We ran PET-OMat-S (machine-learned potential) on PtInHf4N2 (No. 187) (remark: without LO-TO splitting) and found that its ω_max(Γ) is 499 cm-1.
We ran r2SCAN+rVV10 on Sn3S4 (R-3m) (remark: has imaginary modes; without LO-TO splitting) and found that its ω_max(Γ) is 286 cm-1.
We ran DFT-LDA on InCl2Br (C2/m) (+4.5% shear strain between [010] and [001]) (remark: without LO-TO splitting) and found that its ω_max(Γ) is 287 cm-1.
When Ta2Lu2O7 (No. 227) is calculated with r²SCAN (remark: has imaginary modes; without LO-TO splitting), the ω_max(Γ) is 724 cm-1.
When Sn2InNi3 (No. 191) (ε_biax = +3% in the (0001) plane, all other strains zero) is calculated with GGA-PBEsol (remark: without LO-TO splitting), the ω_max(Γ) is 232 cm-1.
When Pd2TlRbCs2S4 (No. 8) (sheared by +1.12% between the [001] and [010] axes) is calculated with GGA-PBEsol (remark: without LO-TO splitting), the ω_max(Γ) is 322 cm-1.
We ran r²SCAN on brannerite-type ZnV2O6 (C2/m) (remark: without LO-TO splitting) and found that its ω_max(Γ) is 950 cm-1. Experimentally, it has a highest zone-centre phonon of 914 cm⁻¹ (powder, Raman).
When AgCo2S4 (No. 227) is calculated with SevenNet-0 (machine-learned potential) (remark: without LO-TO splitting), the ω_max(Γ) is 435 cm-1.
We ran DFT-LDA on BaSiF6 (No. 166) (remark: without LO-TO splitting) and found that its ω_max(Γ) is 736 cm-1.
When CrNb5 (No. 65) (under an applied pressure of 15 GPa) is calculated with PET-OMat-S (machine-learned potential) (remark: without LO-TO splitting), the ω_max(Γ) is 277 cm-1.
When Pd5Ni2Sb (I4/mmm) is calculated with GGA-PBEsol (remark: without LO-TO splitting), the ω_max(Γ) is 238 cm-1.
We ran GGA-PBEsol on UKF6 (No. 148) (remark: without LO-TO splitting) and found that its ω_max(Γ) is 594 cm-1.